1. GaNbO4 (C2/m): DFT (r2SCAN) equilibrium volume at room temperature 12.54 Å³/atom, ρ(300 K) 5.00 g/cm³, bulk modulus without zero-point or thermal effects 188 GPa, bulk modulus K at T = 0 K 184 GPa, bulk modulus K at room temperature 182 GPa, Cp at room temperature 112.2 J/(mol K) [experiment: GaNbO4 (C2): volume 12.59 Å³/atom (diffraction)]
2. Zr4N (Cmce): DFT (r2SCAN) equilibrium volume at room temperature 19.64 Å³/atom, ρ(300 K) 6.41 g/cm³, bulk modulus without zero-point or thermal effects 117 GPa, bulk modulus K at T = 0 K 116 GPa, bulk modulus K at room temperature 115 GPa, Cp at room temperature 113.5 J/(mol K)
3. TiNb3O6 (R-3): r2SCAN+U equilibrium volume at room temperature 13.20 Å³/atom, ρ(300 K) 5.31 g/cm³, bulk modulus without zero-point or thermal effects 164 GPa, bulk modulus K at T = 0 K 160 GPa, bulk modulus K at room temperature 159 GPa, Cp at room temperature 192 J/(mol K)
4. Sr2YRuO6 (P2_1/c): DFT (r2SCAN) equilibrium volume at room temperature 13.83 Å³/atom, ρ(300 K) 5.54 g/cm³, bulk modulus without zero-point or thermal effects 150 GPa, bulk modulus K at T = 0 K 147 GPa, bulk modulus K at room temperature 144 GPa, Cp at room temperature 206 J/(mol K)
5. 3C-SiC (F-43m): DFT (r2SCAN) equilibrium volume at room temperature 10.43 Å³/atom, ρ(300 K) 3.19 g/cm³, bulk modulus without zero-point or thermal effects 227 GPa, bulk modulus K at T = 0 K 222 GPa, bulk modulus K at room temperature 221 GPa, Cp at room temperature 26.8 J/(mol K) [experiment: volume 10.35 Å³/atom (diffraction), density 3.2 g/cm³ (cubic, 298 K), bulk modulus 225 GPa (cubic), heat capacity 26.8 J/(mol K) (β, 298.15 K)]
6. monoclinic GaAlO3: DFT (r2SCAN) equilibrium volume at room temperature 9.93 Å³/atom, ρ(300 K) 4.84 g/cm³, bulk modulus without zero-point or thermal effects 192 GPa, bulk modulus K at T = 0 K 188 GPa, bulk modulus K at room temperature 187 GPa, Cp at room temperature 86.0 J/(mol K)
7. Ti4O5 (I4/m): r2SCAN+U equilibrium volume at room temperature 10.67 Å³/atom, ρ(300 K) 4.69 g/cm³, bulk modulus without zero-point or thermal effects 179 GPa, bulk modulus K at T = 0 K 174 GPa, bulk modulus K at room temperature 172 GPa, Cp at room temperature 175.5 J/(mol K)
8. Cu2FeSiS4 (Pmn2_1): DFT (r2SCAN) equilibrium volume at room temperature 18.08 Å³/atom, ρ(300 K) 3.90 g/cm³, bulk modulus without zero-point or thermal effects 85 GPa, bulk modulus K at T = 0 K 83 GPa, bulk modulus K at room temperature 82 GPa, Cp at room temperature 176.8 J/(mol K) [experiment: density 3.85 g/cm³ (orthorhombic, calculated from X-ray cell)]